Computed values

| Formula | Space group | System | Theory | Average volume per atom [Å³/atom] | experimental value |
|---|---|---|---|---|---|
| Pb$_2$SSeSn$_8$Te$_8$ | Cmmm | - | r²SCAN | 31.6 | - |
| Ag$_8$CaGa$_8$S$_{32}$Zn$_{15}$ | I$\bar{4}$ | - | r²SCANh | 20.8 | - |
| MnTiO3 | Cmcm | - | r²SCAN+U | 15.3 | MnTiO3 (R-3): volume = 10.89 Å³/atom (diffraction) |
| SSr$_4$Te$_3$ | Pm$\bar{3}$m | -1% uniaxial strain along [001] | GGA-PBEsol | 33.8 | - |